Simulation summary

| crystal | symmetry | system | method | remark | result | measured |
|---|---|---|---|---|---|---|
| F-43m ZnS(110) on F-43m SiGe(110), fit 2 | - | - | HSE06 | this method missed its lab check | barrier height for holes going from ZnS to SiGe -2.13 eV | - |
| AgPSi | R3m | - | r2SCAN | - | Ag phonon band center 76 cm-1; Si phonon band center 340 cm-1; P phonon band center 330 cm-1 | - |
| AgCl | P63mc | - | HSE06 | - | calculated Eg^dir 2.775 eV | AgCl (Fm-3m): smallest direct gap 5.1 eV (roughly, at an unstated temperature, from the absorption edge) |
| MgGe(BO3)2 | R-3 | - | HSE06 | - | calculated energy gap 6.66 eV | - |
| AgAuBaPd | R3m | - | r2SCAN | - | colour parameter L* 72; redness (a*) 3; b* 1; chroma C* 3 | - |
| O12Sc4Ti3 | R-3 | - | r2SCAN | - | calculated energy gap 3.08 eV | - |
| ordered Mg0.6Zn0.4O | C2/m | biaxial ε∥ = +1.5%, (010) plane | HSE06 | - | min. optical phonon freq. at Γ (imag. as negative) 134.1 cm-1 | - |
| C12H24MgO2 | P-1 | - | r²SCAN+rVV10 | - | elastic modulus c24 0.0 GPa; elastic modulus c25 2.6 GPa; elastic modulus c26 0.4 GPa; elastic modulus c34 -1.4 GPa; elastic modulus c35 -1.6 GPa; elastic modulus c36 -2.6 GPa | - |
| Pm-3n Cr3Si(111)/P6_3mc AlN(0001)A stack | - | - | r²SCAN+rVV10 | this method failed a lab check: work of separation | W_sep 4.11 J/m^2 | - |
| CsRh3S5 | C2/m | - | r2SCAN | - | 5p orbital population per Cs atom (occupied states) 5.9; normalized first moment of the occupied Cs 5p projected density of states about the VBM -9.17 eV; 4d orbital population per Rh atom (occupied states) 7.8; normalized first moment of the occupied Rh 4d projected density of states about the VBM -2.89 eV; 3p orbital population per S atom (occupied states) 4.5; normalized first moment of the occupied S 3p projected density of states about the VBM -3.84 eV | - |
| zircon-type HfO4Si | - | complex formed by an Al atom occupying a Si lattice site and a vacant O site (Al_Si–Va_O) | HSE06 | - | ε(2+/+) − Ev 0.53 eV; Ec − ε(2+/+) 6.71 eV; ε(+/0) − Ev 3.94 eV; Ec − ε(+/0) 3.30 eV; ε(0/−) − Ev 4.15 eV; Ec − ε(0/−) 3.09 eV | - |
| Rb2Na2P2Se6 | C2/m | - | HSE06 | - | calculated energy gap 2.98 eV | - |
| O13Rb2Ti6 | C2/m | - | r2SCAN | - | maximum phonon frequency 934 cm-1; frequency of the uppermost LO branch as q → 0 934 cm-1; mean vibrational frequency 366 cm-1; first-moment Debye temperature 702 K; largest frequency gap in the phonon band structure 0 cm-1; vibrational energy at 0 K 68.0 meV/atom | - |
| P63mc MoN(10-10) on F-43m CdS(100) | - | - | r²SCAN+rVV10 with HSE06 band edges | this method failed a lab check: a barrier's change between two metals on one substrate | Schottky barrier to the conduction band 0.637 eV; Schottky barrier to the valence band 1.47 eV | - |
| Ba3Bi2Sb2Zn2 | C2/m | - | r²SCAN+rVV10 | - | calculated energy gap 0.00 eV | - |
| ordered Si0.5Ge0.5 | P-6m2 | - | vdW-DF-cx | - | energy difference ΔE with respect to the zincblende phase 9.43 meV/atom | - |
| Al2GaIn3N6 | C2/m | - | PBEsol | - | polycrystalline shear wave velocity 4.154 km s⁻¹; θD from elastic constants 625.1 K | - |
| Mo2O6W (110) | P4_2/mnm | - | r2SCAN | - | work function Φ 4.98 eV | - |
| Ni2CrS4 | Imma | - | r2SCAN | - | plasma energy ħω_p 2.30 eV; √⟨v_F²⟩ 3.02 ×10⁵ m/s; ρ0λ product 31.6 ×10⁻¹⁶ Ω m²; lowest plasma frequency ωp 2.04 eV; ωp,max 2.46 eV; ρλ product along the best axis 27.0 ×10⁻¹⁶ Ω m² | - |
| Sc2Pt4GaSn | Amm2 | - | r2SCAN | - | 4p orbital population per Ga atom (occupied states) 2.3; EF-referenced center of mass of the occupied Ga 4p partial DOS -3.74 eV; 5s orbital population per Sn atom (occupied states) 1.4; EF-referenced center of mass of the occupied Sn 5s partial DOS -8.27 eV; 5p orbital population per Sn atom (occupied states) 2.8; EF-referenced center of mass of the occupied Sn 5p partial DOS -4.05 eV | - |
| AlHfMoNb | F-43m | - | r2SCAN | - | DOS at the Fermi level 0.10 per eV per atom | - |
| Sr-doped TiO2 glass (12 cation % Sr) | - | - | r²SCAN+rVV10 | a learned potential made the glass | harmonic vibrational heat capacity per unit mass at 100 K 0.237 J g⁻¹ K⁻¹; harmonic vibrational heat capacity per unit mass at 150 K 0.378 J g⁻¹ K⁻¹; harmonic vibrational heat capacity per unit mass at 200 K 0.491 J g⁻¹ K⁻¹; harmonic vibrational heat capacity per unit mass at 250 K 0.575 J g⁻¹ K⁻¹; harmonic vibrational heat capacity per unit mass at room temperature 0.638 J g⁻¹ K⁻¹; harmonic vibrational heat capacity per unit mass at 400 K 0.719 J g⁻¹ K⁻¹ | - |
| Br2Ca2ClFILi | P-1 | - | r²SCAN+rVV10 | - | V/N 30.3 Å³/atom | - |
| O8P2W | C2/m | N atom occupying an O lattice site (N_O), Wyckoff site 4i, x = 0.37, y = 0, z = 0.19 | r²SCAN+rVV10 with HSE06 band edges | - | zero-phonon line (ZPL) for electron capture at q = 0 1.89 eV; Franck–Condon relaxation energy on electron trapping by the 0 charge state 1.12 eV; average phonon energy for electron capture in charge state 0 87 meV; lower-bound Huang-Rhys factor for capture of an electron by the defect with charge 0 12.8; classical electron capture barrier for charge state 0 0.14 eV; vertical emission energy for radiative electron capture by the 0 state 0.78 eV | - |
| H18Mg3W2 | R-3c | - | r²SCANh | - | calculated energy gap 5.42 eV | - |
| K4UO5 | P-1 | - | HSE06 | - | calculated energy gap 4.05 eV | - |
| Au2F8Sn | P-1 | calculated at 300 K | r²SCAN+rVV10 | - | phonon frequency below which 50% of the heat is carried 39 cm-1; phonon frequency below which 90% of the heat is carried 208 cm-1 | - |
| K2MgNp2Se6 | C2/m | - | r²SCAN+rVV10 | - | Np-projected spin moment magnitude from a calculation with spin-orbit coupling 2.87 Bohr magnetons | - |
| apatite-type Ba10O24P6S | - | - | r2SCAN | - | V/N 17.1 Å³/atom | volume 17.00 Å³/atom (diffraction) |
| Hf2ZrPb3 | Cmmm | - | HSE06 | - | B0 96 GPa | - |
| Gd3ScO | Pm-3m | - | r2SCAN | metallic, and in good metals electrons carry most of the heat | K/μ 1.81; longitudinal speed of sound 3.85 km s⁻¹; S-wave velocity VS 2.17 km s⁻¹; average speed of sound 2.42 km s⁻¹; θD 250 K; minimum lattice thermal conductivity κ_min 0.55 W/m·K | - |
| ZnAlSbTe | R3m | (11-20) surface | r²SCAN+rVV10 | - | surface energy per unit area 0.60 J/m^2 | - |